* PrScO3 (Pnma): r2SCAN, quasi-harmonic to first order, at constant pressure, with the electrons' part, if any r2SCAN isobaric heat capacity at 300 K 101.5 J/(mol K)
* MnNiP (#62): r2SCAN E_hull 0.0 meV/atom, E_coh per atom 4.40 eV atom⁻¹, density of states at the Fermi level 0.42 per eV per atom, band value of the electronic specific heat coefficient 3.00 mJ/(mol K²), calculated density 6.72 g/cc
* NbTiMoCo (#99), using the HfTiMoCo cell parameters: PBEsol+DMFT γ 9.052 mJ/(mol K²)
* a-CuPdZrB (atomic ratio Cu:Pd:Zr:B = 59:13:7:21): r2SCAN (remark: a learned potential made the glass) density of states at the Fermi level 0.34 per eV per atom, bare Sommerfeld coefficient 0.95 ×10⁻⁴ k_B/K per atom
* CaFeSi2 (#63), pressurized to 5 GPa: PBEsol+DMFT γ 11.948 mJ/(mol K²)
* CoRh4Ir5 (P4/mmm): r2SCAN E_hull 30 meV/atom, E_coh per atom 6.21 eV atom⁻¹, density of states at the Fermi level 1.07 per eV per atom, band value of the electronic specific heat coefficient 25.3 mJ/(mol K²), calculated density 17.37 g/cc, energy of formation including the spin-orbit interaction -0.011 eV atom⁻¹
* PdAl2 (P-62m): PBEsol+DMFT γ 2.205 mJ/(mol K²)
* Y2Rh5SnB2 (#127): r2SCAN E_hull 0.0 meV/atom, E_coh per atom 5.98 eV atom⁻¹, density of states at the Fermi level 0.19 per eV per atom, band value of the electronic specific heat coefficient 4.6 mJ/(mol K²), calculated density 9.36 g/cc, energy of formation including the spin-orbit interaction -0.863 eV atom⁻¹
* RbNiNp2S4 (#63): r2SCAN E_hull 5 meV/atom, E_coh per atom 4.97 eV atom⁻¹, density of states at the Fermi level 0.40 per eV per atom, band value of the electronic specific heat coefficient 7.44 mJ/(mol K²), calculated density 6.47 g/cc, energy of formation including the spin-orbit interaction -1.683 eV atom⁻¹
* MgCo3Al2 (#123), (110)-oriented surface, 4.0 Å thick film: PBEsol+DMFT γ 59.718 mJ/(mol K²)
* La4CoBi2 (#139): r2SCAN+rVV10 E_hull 15 meV/atom, E_coh per atom 4.64 eV atom⁻¹, density of states at the Fermi level 0.70 per eV per atom, band value of the electronic specific heat coefficient 11.62 mJ/(mol K²), calculated density 7.73 g/cc, energy of formation including the spin-orbit interaction -0.766 eV atom⁻¹
* Mg2Ir2PdZn5 (#127): r2SCAN E_hull 85 meV/atom, E_coh per atom 3.24 eV atom⁻¹, density of states at the Fermi level 0.39 per eV per atom, band value of the electronic specific heat coefficient 9.3 mJ/(mol K²), calculated density 9.19 g/cc, energy of formation including the spin-orbit interaction -0.319 eV atom⁻¹
* K4MnBr6 (R-3c): r2SCAN+U+rVV10 lattice vibrational entropy at 50 K 91 J/(mol K), lattice vibrational entropy at 100 K 224 J/(mol K), lattice vibrational entropy at 200 K 396 J/(mol K), lattice vibrational entropy at 298 K 502 J/(mol K), lattice vibrational entropy at 600 K 692 J/(mol K), lattice vibrational entropy at 1000 K 832 J/(mol K)
* Pd6CuNiZn4 (I4/mmm): PBEsol+DMFT γ 22.50 mJ/(mol K²)
* LaLuO3 (lanthanum lutetium oxide) (#62): r2SCAN constant-volume heat capacity at 50 K 24.5 J/(mol K), constant-volume heat capacity at 100 K 54.0 J/(mol K), constant-volume heat capacity at 200 K 89.0 J/(mol K), constant-volume heat capacity at 298 K 105.0 J/(mol K), constant-volume heat capacity at 600 K 119.0 J/(mol K), constant-volume heat capacity at 1000 K 122.5 J/(mol K)
* Nb6MoPt (#200): r2SCAN E_hull 42 meV/atom, E_coh per atom 6.48 eV atom⁻¹, density of states at the Fermi level 1.00 per eV per atom, band value of the electronic specific heat coefficient 18.88 mJ/(mol K²), calculated density 10.08 g/cc, energy of formation including the spin-orbit interaction -0.247 eV atom⁻¹
* Nb3VS6 (#182): r2SCAN E_hull 0.0 meV/atom, E_coh per atom 5.58 eV atom⁻¹, density of states at the Fermi level 0.04 per eV per atom, band value of the electronic specific heat coefficient 0.8 mJ/(mol K²), calculated density 4.87 g/cc
* Sr2LaIn (#99): r2SCAN E_hull 109 meV/atom, E_coh per atom 2.75 eV atom⁻¹, density of states at the Fermi level 0.89 per eV per atom, band value of the electronic specific heat coefficient 8.36 mJ/(mol K²), calculated density 4.25 g/cc
* CdGeAsP (#9): r2SCAN constant-volume heat capacity at 50 K 30.4 J/(mol K), constant-volume heat capacity at 100 K 57.6 J/(mol K), constant-volume heat capacity at 200 K 83.2 J/(mol K), constant-volume heat capacity at 298 K 91.6 J/(mol K), constant-volume heat capacity at 600 K 97.6 J/(mol K), constant-volume heat capacity at 1000 K 98.8 J/(mol K)
* CrRh2Zn (#225): r2SCAN E_hull 0.0 meV/atom, E_coh per atom 4.28 eV atom⁻¹, density of states at the Fermi level 0.37 per eV per atom, band value of the electronic specific heat coefficient 3.44 mJ/(mol K²), calculated density 10.02 g/cc
* Rh4GeSb3 (#6): a learned potential, harmonic, at constant volume, without any electrons' part, on a structure that the potential relaxed and DFT didn't MLIP harmonic C_V(298 K) 188.8 J/(mol K)
* Th5Sn3 (#193): r2SCAN E_hull 10 meV/atom, E_coh per atom 5.49 eV atom⁻¹, density of states at the Fermi level 0.55 per eV per atom, band value of the electronic specific heat coefficient 10.40 mJ/(mol K²), calculated density 10.06 g/cc, energy of formation including the spin-orbit interaction -0.568 eV atom⁻¹; vs measured: formation enthalpy -510.4 kJ/mol (298 K, direct synthesis calorimetry)
* PdNF (#2): r2SCAN+rVV10 constant-volume heat capacity at 50 K 15.0 J/(mol K), constant-volume heat capacity at 100 K 31.8 J/(mol K), constant-volume heat capacity at 200 K 51.9 J/(mol K), constant-volume heat capacity at 298 K 60.3 J/(mol K), constant-volume heat capacity at 600 K 68.4 J/(mol K), constant-volume heat capacity at 1000 K 71.4 J/(mol K)
* Ba2TaMoN5 (#36): r2SCAN lattice vibrational entropy at 50 K 26.1 J/(mol K), lattice vibrational entropy at 100 K 72.9 J/(mol K), lattice vibrational entropy at 200 K 153.9 J/(mol K), lattice vibrational entropy at 298 K 217.8 J/(mol K), lattice vibrational entropy at 600 K 352.8 J/(mol K), lattice vibrational entropy at 1000 K 461.7 J/(mol K)